When Ba2NiRhZn6 [R-3m] is calculated with r2SCAN meta-GGA, the 5p-projected electron count per Ba site in the occupied bands is 6.0, the DOS-weighted average of E − EF over occupied Ba 5p states is -14.04 eV, the 3d-projected electron count per Ni site in the occupied bands is 9.1, the DOS-weighted average of E − EF over occupied Ni 3d states is -1.93 eV, the 4d-projected electron count per Rh site in the occupied bands is 8.9 and the DOS-weighted average of E − EF over occupied Rh 4d states is -2.49 eV. When a S-on-N substitution in NOSe2Tb3 [C2/m] is calculated with HSE06 hybrid DFT (remark: 4f levels left out), the (+/0) charge transition level above the VBM is 2.88 eV and the donor ionization energy (+/0) is 0.06 eV. When Pt on InGaP2(001) is calculated with r2SCAN meta-GGA, the specific interface energy γi is -1.14 J/m2. When the double perovskite IrLa2MgO6(010) surface (8.4 Å slab) is calculated with HSE06 hybrid DFT, the surface IP is 5.3 eV. When Au4Ge3La2Sn [P-4m2] is calculated with r2SCAN meta-GGA, the optical absorption per unit volume of a small spherical particle in water between 400 and 700 nm is 15 μm²/μm³ and the optical absorption per unit volume of a small spherical particle in water between 700 and 1350 nm is 5.6 μm²/μm³. We ran r²SCAN+rVV10 on cubic PtIn2(111)/cubic LiZnP(110) and found that its shortest film–substrate distance is 2.56 angstrom and its potential step due to the interface dipole is 0.42 eV. When Cs2SeSn2Te2 [C2/m] is calculated with r²SCAN+rVV10 shifted to the HSE06 gap, the refractive index extrapolated to infinite wavelength is 3.05, the high-frequency dielectric constant ε∞ is 9.33, the index of refraction at 589 nm is 3.26, the optical anisotropy Δn in the long-wavelength limit is 0.410, the birefringence (λ = 589 nm) is 2.128 and the direct-transition absorption onset at α = 1 × 10⁴ cm⁻¹ is 0.89 eV. We ran r²SCAN+rVV10 with HSE06 band edges on cubic CsAu(110)/orthorhombic AgCuS(010) and found that its hole barrier from the film into the substrate is -0.826 eV and its electron barrier from the substrate into the film is -0.884 eV. We ran r2SCAN meta-GGA on LaNiZn2 [R3m] and found that its DOS at the Fermi level is 0.73 per eV per atom. We ran HSE06 hybrid DFT on the (010) surface of BaRuO4 [P21/c] (ending in half a plane of O over O, BaRuO, O, O, BaRuO, O, 2 O and O, from the bulk band edges) and found that its surface IP is 6.2 eV. When tetragonal TiAl3(112)/tetragonal CuBS2(101) is calculated with r²SCAN+rVV10 (remark: this method failed a lab check: work of separation), the work of separation is 1.84 J/m2. We ran r2SCAN meta-GGA on Ta3V8Pt [R3m] and found that its average net Bader charge per Ta atom is 0.37 e, its average net Bader charge per V atom is 0.09 e and its average net Bader charge per Pt atom is -1.84 e. We ran HSE06 hybrid DFT on Al4Co6CuRu [I4mm] (remark: doubtful: it relaxed to a cell whose proportions differ from the given one's by over 8%) and found that its enthalpy of formation is -0.4 eV/atom. We ran r2SCAN meta-GGA on AlTiVW [F-43m] and found that its interband ε2 at 0.5 eV is 41, its interband ε2 at 0.75 eV is 52, its interband ε2 at 1 eV is 46, its interband ε2 at 1.25 eV is 37, its interband ε2 at 1.5 eV is 35 and its interband ε2 at 2 eV is 24. We ran r²SCAN+rVV10 shifted to the HSE06 gap on AuPRb [Cmce] and found that its computed absorption threshold measured from the band-gap energy is 0.54 eV, its direct-transition absorption onset at α = 10 × 10⁴ cm⁻¹ is 2.20 eV, its linear absorption coefficient (direct transitions, 589 nm) is 8.2 per μm and its ideal solar conversion efficiency of a 0.5 micron thick PV cell without phonon-assisted absorption is 16.8 %. When IrMgSb [F-43m] is calculated with r2SCAN meta-GGA (remark: without LO-TO splitting), the maximum zone-center phonon frequency (no LO-TO splitting) is 259 cm⁻¹. When GeHfSe4 [I41/a] (-1.2% strain applied along the [100] axis) is calculated with DFT (PBEsol), the volume is 22 Å³/atom. When a two-dimensional crystal of SbScSeTe2 [C2/m] (2L) is calculated with rVV10, the energy of cleavage is 0.4 J/m2. We ran r2SCAN meta-GGA on GeIr3Sr2 [R-3m] and found that its principal EFG component Vzz at the Sr site is -0.36 ×10²¹ V/m², its (Vxx − Vyy)/Vzz at the Sr site is 0.00, its abs(CQ) for Sr is 2.63 MHz, its highest zero-field quadrupole resonance frequency of the Sr nuclei is 0.439 MHz, its principal EFG component Vzz at the Ge site is -2.77 ×10²¹ V/m² and its (Vxx − Vyy)/Vzz at the Ge site is 0.00. When Li3SrPd [P21/m] is calculated with r2SCAN meta-GGA, the density is 3.06 g cm⁻³, the E_compound − E_competing phases is 27 meV/atom, the cohesive energy per atom is 2.35 eV/atom and the density of states at the Fermi energy is 0.39 per eV per atom. We ran HSE06 hybrid DFT on C19H20O [Cmc21] and found that its computed band gap is 4.4 eV. We ran r2SCAN meta-GGA on Fe4Ni5Pd2 [C2/m] and found that its net magnetic moment μ is 1.5 μB per atom. We ran r²SCAN+rVV10 on PdSe3Sn [C2/m] and found that its modulus of rigidity is 13 GPa and its Young's modulus of elasticity is 33 GPa. When In [I4/mmm] is calculated with r2SCAN meta-GGA, the Eliashberg coupling constant λ is 1.13, the superconducting transition temperature is 4.2 K, the anisotropic Tc is 4.3 K, the Tc^McMillan is 4.2 K, the critical temperature Tc estimated with the Allen–Dynes equation is 4.6 K and the ΔSC is 0.72 meV. Experimentally, In (I4/mmm) has an electron–phonon coupling constant of 0.81 (empirical, from tunnelling, Tc and specific heat) and a superconducting temperature of 3.408 K (A6). When Mo_Ti at the C49-TiSi2(010)/Si0.5Ge0.5(001) interface (1.62×10¹⁴/cm²) is calculated with r2SCAN meta-GGA (remark: an idealized interface; this method failed its lab check), the ΦBn is 0.35 eV and the valence-band Schottky barrier is 0.24 eV. When In2MgNi3 [Cmmm] is calculated with r2SCAN meta-GGA, the 3d-projected electron count per Ni site in the occupied bands is 9.0, the DOS-weighted average of E − EF over occupied Ni 3d states is -1.68 eV, the 5s-projected electron count per In site in the occupied bands is 1.2, the DOS-weighted average of E − EF over occupied In 5s states is -6.57 eV, the 5p-projected electron count per In site in the occupied bands is 2.6 and the DOS-weighted average of E − EF over occupied In 5p states is -3.83 eV. We ran r²SCAN + SOC on AlFe2GaIr2Zr2 [P-4m2] and found that its mL(Ir) with spins along the c direction is 0.020 Bohr magnetons. We ran r2SCAN meta-GGA on Au2Ga3La2 [C2/m] and found that its width of the photon-energy range with hyperbolic dispersion is 0.00 eV and its mean imaginary part of the interband dielectric function from 800 to 2500 nm is 43. We ran HSE06 hybrid DFT on CuInTe2 [I-42d] and found that its computed smallest direct gap is 1.02 eV, its computed band gap with SOC is 0.77 eV and its computed direct gap Eg,dir with spin-orbit coupling included is 0.77 eV. In the lab, it shows a band gap of 0.95 eV and a band gap of 0.96 eV. When Hf2N2S [Immm] (-2.4% strain applied along the [010] axis) is calculated with PET-OMat-S (machine-learned potential), the E_strained − E_unstrained is 6.178 meV/atom and the stress along the uniaxial loading direction (positive for tension) is -4.994 GPa. When cubic ZrRu(110)/cubic CsF(100) is calculated with r²SCAN+rVV10, the shortest film–substrate distance is 2.15 angstrom and the potential step due to the interface dipole is 3.94 eV. We ran DFT-LDA on GaOSr3 [Pm-3m] and found that its lowest Γ-point phonon frequency excluding acoustic modes (imaginary reported as negative) is 74.28 cm⁻¹.